Simulation summary

Crystal; Symmetry; System; Method; Volume [Å³ per atom]; experimental value
orthorhombic GdThAu2; Pmn2_1, #31; -; r2SCAN; 25.4; -
triclinic Pd13Si2; P-1, #2; -; r2SCAN; 14.7; -
rhombohedral perovskite CsGeCl3; -; -; PBE; 34.0; -
orthorhombic AgCuSn2Te4; Fmm2, #42; -; r2SCAN+rVV10; 30.9; -
MgSi; P21/m; -; r2SCAN; 19.0; -
ScP0.267S0.733; Fm-3m, #225; disordered solid solution; r2SCAN; 18.0; -
CrRhTe4; P2/m; -; r2SCAN+rVV10; 25.0; -
BaCaSTe; P21/m; -; PBEsol; 31.2; -
rhombohedral CdFeC2O6; R-3, #148; FM; r2SCAN; 10.5; -
monoclinic Co5Ir; C2/m, #12; -; r2SCAN; 11.7; -
Al4P3As; Amm2; -3% biaxial strain in the (010) plane; PET-OMat-S (machine-learned potential); 20.7; -
tetragonal ScRh2NiB; P4/mmm, #123; +3% equibiaxial strain in (110); MACE-MPA-0 (machine-learned potential); 13.7; -
orthorhombic ZrNb2WP4; Pmm2, #25; -; r2SCAN+SOC; 16.2; -
G-phase Hf6Co16Ge7; -; -; r2SCAN; 13.1; -
monoclinic CaNi3ZnAl; P2/m, #10; -; HSE06; 15.0; -
monoclinic ordered GeS0.2Se0.8; C2/m, #12; -; HSE06; 21.7; -
Sr5Sn3; I4/mcm; -; r2SCAN; 38.1; volume 36.60 Å³/atom (diffraction)
NaGe30MoTe32; R3m; -; r2SCAN+rVV10; 27.0; -
monoclinic TaNb2Ru8Co; Cm, #8; -; PBEsol; 14.0; -
rhombohedral PbHg2ZnTe4; R3m, #160; -; r2SCAN; 36.3; -
NbWIr2; Pmmm; -; r2SCAN; 15.3; -
triclinic Mg3SiPN5; P1, #1; -; r2SCAN+rVV10; 10.7; -
Sr4LaMn5O13; Pm; -; r2SCAN+U; 12.5; -
tetragonal Pb2LiCuS2F2; P-4m2, #115; -1.2% equibiaxial strain in (001); PBEsol; 16.6; -